| compound | space group | case | theory | remark | result | experimental value |
|---|---|---|---|---|---|---|
| Zr2(PO4)2(SeO4) | Cc | (001) surface, ending in ZrO over O, from the bulk band edges | HSE | - | valence band maximum below the vacuum level 9.14 eV | - |
| hexagonal NbMnSi | #189 | - | r²SCAN | - | shear modulus G 109 GPa; Young modulus 267 GPa | - |
| Ti6FeIn2 | Amm2 | - | r²SCAN | - | 3d-projected local density of states at the Fermi level per eV per titanium atom 0.91; 3d-projected local density of states at the Fermi level per eV per iron atom 0.48; 5s-projected local density of states at the Fermi level per eV per indium atom 0.011; 5p-projected local density of states at the Fermi level per eV per indium atom 0.16 | - |
| rhombohedral PaHIBr | #160 | - | r²SCAN+rVV10 | - | I 5p orbital occupancy per atom 5.0; occupied I 5p band center relative to the Fermi level -4.49 eV; Br 4p orbital occupancy per atom 5.2; occupied Br 4p band center relative to the Fermi level -5.31 eV | - |
| monoclinic Sr$_{3}$Co$_{2}$O$_{6}$ | #15 | - | r²SCAN+U | - | nearest-neighbour Co–O distance 1.93 Å; nearest-neighbour Sr–O distance 2.47 Å | - |
| SnSi5C2 | Amm2 | - | GGA-PBEsol | - | lowest zone-center optical phonon frequency (negative if imaginary) 87.30 cm^-1 | - |
| orthorhombic BaTeS$_{3}$ | #62 | - | HSE | - | optical dielectric constant 5.60; refractive index 2.37; birefringence 0.079; electronic zero-frequency reflectivity R(0) 0.165; optical polarizability 20.4 Å³ per formula unit | - |
| a-Y$_{0.76}$Zr$_{0.17}$Si$_{0.07}$O$_{1.62}$ | - | - | r²SCAN+rVV10 | a learned potential made the glass | harmonic vibrational heat capacity per unit mass at 100 K 0.191 J/g·K; harmonic vibrational heat capacity per unit mass at 150 K 0.294 J/g·K; harmonic vibrational heat capacity per unit mass at 200 K 0.370 J/g·K; harmonic vibrational heat capacity per unit mass at 250 K 0.423 J/g·K; harmonic vibrational heat capacity per unit mass at 300 K 0.461 J/g·K; harmonic vibrational heat capacity per unit mass at 400 K 0.507 J/g·K | - |
| tetragonal TaFeCo$_{2}$ | #123 | - | r²SCAN | - | density of electronic states at ε$_{F}$ 0.62 per eV per atom | - |
| rhombohedral AgAl$_{4}$ | #166 | uniaxial [11$\bar{2}$0] strain of -1% | EAM (force field) | - | lowest zone-center optical phonon frequency (negative if imaginary) 55.88 cm^-1 | - |
| trigonal AgZnIrF$_{6}$ | #163 | - | HSE | - | calculated energy gap 3.56 eV | - |
| tetragonal Zr$_{2}$Ti$_{2}$GeSi | #99 | - | r²SCAN | - | shear modulus G 76.3 GPa; Young modulus 192 GPa; Poisson's ratio σ 0.26; D$_{calc}$ 5.83 g/cc; incompressibility K 131 GPa; universal anisotropy index A^U 1.5 | - |
| gamma-Si$_{3}$N$_{4}$ | - | N-on-Si antisite ($\mathrm{N_{Si}}$), position 8a, x/a = 0.12, y/b = 0.12, z/c = 0.12 | HSE | further charges may be stable | donor level (+1/0) above E$_{v}$ 1.79 eV; donor level (+1/0) below E$_{c}$ 2.97 eV; acceptor level (0/−1) above E$_{v}$ 2.25 eV; acceptor level (0/−1) below E$_{c}$ 2.50 eV; double acceptor level (−1/−2) above E$_{v}$ 3.53 eV; double acceptor level (−1/−2) below E$_{c}$ 1.22 eV | - |
| CrZn2Ga | P4/mmm | - | r²SCAN | - | V/N 14.3 Å³/atom | - |
| BaPdAs | P63/mmc | - | r²SCAN+rVV10 | - | spectral width of the hyperbolic regime 0.55 eV; mean imaginary part of the interband dielectric function from 800 to 2500 nm 11 | - |
| tetragonal Ti$_{5}$GeSi$_{2}$ | #140 | - | r²SCAN | - | C$_{11}$ 303 GPa; C$_{12}$ 56.5 GPa; C$_{13}$ 88.5 GPa; C$_{33}$ 189 GPa; C$_{44}$ 88.6 GPa; C$_{66}$ 99.0 GPa | - |
| rhombohedral Sc$_{4}$Co$_{3}$ | #166 | - | r²SCAN | - | net spin moment 0.00 Bohr magnetons per atom | - |
| MgZrF6 | Fm-3m | Lu substituting for Zr, 1 in 4 | mBEEF | - | calculated widest DOS gap near the Fermi level E$_{F}$ 7.247 eV; calculated energy separation between the highest filled and lowest empty states 0.000 eV | - |
| orthorhombic ZrTiZnN | #63 | - | r²SCAN | - | shear modulus G 107 GPa; Young modulus 262 GPa; Poisson's ratio σ 0.23; D$_{calc}$ 6.51 g/cc; incompressibility K 160 GPa; universal anisotropy index A^U 0.14 | - |
| hexagonal Sc$_{2}$Mn$_{3}$Ni | #194 | - | r²SCAN | - | unscreened Drude plasma frequency ħω_p 2.49 eV; lowest plasmon excitation energy 13.94 eV; −Re(ε)/Im(ε) at a wavelength of 633 nm 0.11; solar-weighted absorptance of an optically thick sample 42 %; light transmittance τ$_{v}$ of a 10 nm layer 24 %; mean imaginary part of the interband dielectric function from 800 to 2500 nm 38 | - |
| tetragonal La$_{2}$MgNiBi | #123 | - | r²SCAN+rVV10 | - | electric field gradient V$_{zz}$ at La -10.7 ×10²¹ V/m²; η$_{Q}$(La) 0.78; La quadrupolar coupling magnitude 53.1 MHz; highest-frequency La NQR line 10.6 MHz; electric field gradient V$_{zz}$ at Mg -5.42 ×10²¹ V/m²; η$_{Q}$(Mg) 0.00 | - |
| trigonal SrMgRu$_{2}$O$_{8}$ | #164 | - | r²SCAN | has imaginary modes | largest imaginary phonon frequency -80 cm^-1; maximum phonon frequency 921 cm^-1 | - |
| orthorhombic Ga$_{2}$S$_{3}$ | #44 | - | HSE | - | V/N 22.3 Å³/atom | Ga2S3 (Cc): volume = 21.34 Å³/atom (294 K, diffraction) |
| Zr3O3N2 | Cm | electrons | r²SCAN+SOC | - | 900 K Seebeck coefficient when doped to 1e+18 carriers per cubic centimeter -689 μV/K; 900 K Seebeck coefficient when doped to 1e+19 carriers per cubic centimeter -491 μV/K; 900 K Seebeck coefficient when doped to 1e+20 carriers per cubic centimeter -294 μV/K; 900 K Seebeck coefficient when doped to 1e+21 carriers per cubic centimeter -107 μV/K | - |